B2 CoAl, pressurized to 9 GPa by DFT-PBEsol => mean linear thermal expansion coefficient at 300 K 7.365 10⁻⁶/K, mean Grüneisen parameter at 300 K 1.573, heat capacity at constant pressure at 300 K 42.74 J/(mol K), entropy at 298.15 K 39.18 J/(mol K) [experiment: CoAl (cubic, Pm-3m) at ambient pressure: standard entropy = 54.4 J/(mol K) (298 K)]
layered alpha-LiAlO<sub>2</sub>, element: Li by r2SCAN, harmonic => ratio of the lowest phonon gap's upper edge to its lower (1 if there is no gap) by r2SCAN 1, zero-point energy by r2SCAN 85.3 meV per atom, vibrational entropy at 298 K by r2SCAN 46.0 J/(mol K), mean frequency of Li's vibrations by r2SCAN 377 cm⁻¹, mean force constant of Li by r2SCAN 63 N/m, root-mean-square displacement of Li along one axis at 0 K by r2SCAN 0.0836 Å [experiment: LiAlO2 (γ, P41212): standard entropy = 53.31 J/(mol K) (298.15 K, low-temperature calorimetry)]
orthorhombic TiAl<sub>3</sub> [Cmmm, No. 65] by DFT-PBEsol => lowest optical phonon at the zone centre (negative if imaginary) 103.0 cm⁻¹, mean linear thermal expansion coefficient at 300 K 12.00 10⁻⁶/K, mean Grüneisen parameter at 300 K 1.594, heat capacity at constant pressure at 300 K 92.28 J/(mol K), entropy at 298.15 K 98.72 J/(mol K) [experiment: TiAl3 (I4/mmm): linear thermal expansion coefficient = 13.5 10⁻⁶/K; TiAl3 (γ, I4/mmm): standard entropy = 94.6 J/(mol K) (298 K); TiAl3 (I4/mmm): heat capacity = 98.38 J/(mol K) (298 K)]
rhombohedral Na<sub>2</sub>Mn<sub>3</sub>F<sub>12</sub> [R-3, No. 148] by PET-OMat, harmonic, at constant volume, on a structure that the potential relaxed and DFT didn't => harmonic heat capacity at 298 K by a learned potential 357 J/(mol K)
CaTa2H6 [I4/mmm], element: H by PET-MAD, harmonic (on a structure that the potential relaxed and DFT didn't) => ratio of the lowest phonon gap's upper edge to its lower (1 if there is no gap) by a learned potential 4.12, zero-point energy by a learned potential 162.8 meV per atom, vibrational entropy at 298 K by a learned potential 105.3 J/(mol K), harmonic heat capacity at 298 K by a learned potential 85.5 J/(mol K), mean frequency of H's vibrations by a learned potential 1232 cm⁻¹, root-mean-square displacement of H along one axis at 298 K by a learned potential 0.125 Å
tetragonal Mo<sub>5</sub>Si<sub>3</sub> by PET-MAD corrected by r2SCAN, by thermodynamic integration => melting point 2457 K, heat of fusion by a potential corrected by DFT 335.2 kJ/mol, change of volume on melting by a potential corrected by DFT 7.2 % [experiment: melting point = 2180 °C (D8m, congruent)]
trigonal Ni<sub>5</sub>Ga<sub>2</sub>Te<sub>4</sub> [P-3m1, No. 164] by PBEsol+DMFT at 600 K with a fixed double counting => magnetic ions' share of the states at the poorer edge of the gap by DMFT, taken as 0 if there is no gap or a wide band sets it 0.0 %, electronic heat capacity coefficient by DMFT 15 mJ/(mol K²)
hexagonal WN [P-6m2, No. 187] by DFT-PBEsol => mean linear thermal expansion coefficient at 300 K 8.140 10⁻⁶/K, thermal expansion coefficient across the c axis at 300 K 5.523 10⁻⁶/K, thermal expansion coefficient along the c axis at 300 K 13.37 10⁻⁶/K, mean Grüneisen parameter at 300 K 2.872, heat capacity at constant pressure at 300 K 42.80 J/(mol K), entropy at 298.15 K 47.56 J/(mol K)
tetragonal NbIr<sub>2</sub>Al [P4/mmm, No. 123] by DFT-PBEsol => lowest optical phonon at the zone centre (negative if imaginary) 106.3 cm⁻¹, mean linear thermal expansion coefficient at 300 K 7.004 10⁻⁶/K, mean Grüneisen parameter at 300 K 2.115, heat capacity at constant pressure at 300 K 94.36 J/(mol K), entropy at 298.15 K 123.64 J/(mol K)
Hf2Pd3 [P4/mmm] by PET-MAD, harmonic (on a structure that the potential relaxed and DFT didn't) => ratio of the lowest phonon gap's upper edge to its lower (1 if there is no gap) by a learned potential 1, zero-point energy by a learned potential 22.1 meV per atom, vibrational entropy at 298 K by a learned potential 205.5 J/(mol K), harmonic heat capacity at 298 K by a learned potential 121.0 J/(mol K)
rhombohedral RbNbBr<sub>3</sub>Cl<sub>3</sub> [R3, No. 146], element: Rb by PBEsol, harmonic => ratio of the lowest phonon gap's upper edge to its lower (1 if there is no gap) by PBEsol 1.48, zero-point energy by PBEsol 23.1 meV per atom, vibrational entropy at 298 K by PBEsol 376.0 J/(mol K), harmonic heat capacity at 298 K by PBEsol 190.4 J/(mol K), mean frequency of Rb's vibrations by PBEsol 40 cm⁻¹
hexagonal HfB<sub>2</sub> by DFT-PBEsol => entropy at 298.15 K 41.58 J/(mol K) [experiment: standard entropy = 10.2 cal/(mol K) (298 K)]
tetragonal Hf<sub>2</sub>ZrC<sub>2</sub>N [I4mm, No. 107] by DFT-PBEsol => lowest optical phonon at the zone centre (negative if imaginary) 136.3 cm⁻¹, mean linear thermal expansion coefficient at 300 K 5.507 10⁻⁶/K, mean Grüneisen parameter at 300 K 1.643, heat capacity at constant pressure at 300 K 115.74 J/(mol K), entropy at 298.15 K 117.30 J/(mol K)
body-centered cubic Rb, pressurized to 2 GPa by PET-OMAD-S (machine-learned potential) => mean linear thermal expansion coefficient at 300 K 6.264 10⁻⁶/K, mean Grüneisen parameter at 300 K 0.224, heat capacity at constant pressure at 300 K 24.86 J/(mol K), entropy at 298.15 K 66.02 J/(mol K) [experiment: Rb (Im-3m) at ambient pressure: linear thermal expansion coefficient = 90 10⁻⁶/K (295 K), Grüneisen parameter = 1.48 (293 K, from expansion), heat capacity = 30.8 J/(mol K) (293 K), standard entropy = 76.8 J/(mol K) (298.15 K, evaluated compilation)]
tetragonal BaIn<sub>2</sub>Te<sub>4</sub> [I422, No. 97], element: Ba by PET-OMAD, harmonic (on a structure that the potential relaxed and DFT didn't) => ratio of the lowest phonon gap's upper edge to its lower (1 if there is no gap) by a learned potential 1, zero-point energy by a learned potential 17.0 meV per atom, vibrational entropy at 298 K by a learned potential 350.7 J/(mol K), harmonic heat capacity at 298 K by a learned potential 170.8 J/(mol K), mean frequency of Ba's vibrations by a learned potential 69 cm⁻¹, root-mean-square displacement of Ba along one axis at 298 K by a learned potential 0.138 Å
hexagonal Zr<sub>5</sub>Sb<sub>3</sub>As [P6<sub>3</sub>/mcm, No. 193] by PBEsol, quasi-harmonic to first order, at constant pressure, with the electrons' part, if any => heat capacity at constant pressure at 300 K by PBEsol 221.4 J/(mol K)